{"formula": "YSn", "sg": "Cmcm", "xc": "mBEEF", "volume [Å³ per atom]": 27.3}
{"formula": "InNbO4 (010) surface", "sg": "#12", "case": "terminated by InNbO4 over InNbO4", "xc": "DFT-r2SCAN", "position of filled surface states above the valence band edge [eV]": 0.47, "depth of empty surface states below the conduction band minimum [eV]": 0.22, "average surface stress (f_xx + f_yy)/2 (positive in tension) [N/m]": 2.1}
{"formula": "Cu3Au-type CrPt3", "xc": "PBEsol+SOC", "average DOS within approximately ±0.4 eV of the Fermi level [states/eV per atom]": 1.108, "maximum spin magnetic moment on a single atom [μB]": 2.708, "highest atom-resolved orbital moment m_L in absolute value [μB]": 0.147, "experiment": "ordered moment 2.88 μB (for Cr, polarized neutron diffraction)"}
{"formula": "HfTi3Mo2Pt2", "sg": "#107", "case": "(110)-plane biaxial strain: +1.2%", "xc": "DFT-PBEsol", "remark": "without LO-TO splitting", "top zone-centre optical mode [cm^-1]": 291}
{"formula": "HfTi2C4", "sg": "#71", "xc": "SCAN+rVV10", "volume [Å³ per atom]": 9.4}
{"formula": "Mg30CoMnO32", "sg": "#123", "xc": "DFT-HSE06", "calculated band gap [eV]": 3.83}
{"formula": "Hf2VS4Te2", "case": "neutral missing S atom (next to 1 Hf and 2 V) in a sheet, 27-site supercell, all Δμ = 0 relative to the elemental phases", "xc": "vdW-DF2", "remark": "doubtful: it includes the strain energy of another functional's geometry", "formation enthalpy [eV]": 1.99}
{"formula": "C11H17NO3", "sg": "#1", "xc": "DFT (LDA)", "remark": "doubtful: it includes the strain energy of another functional's geometry", "formation energy per atom [eV per atom]": -0.33}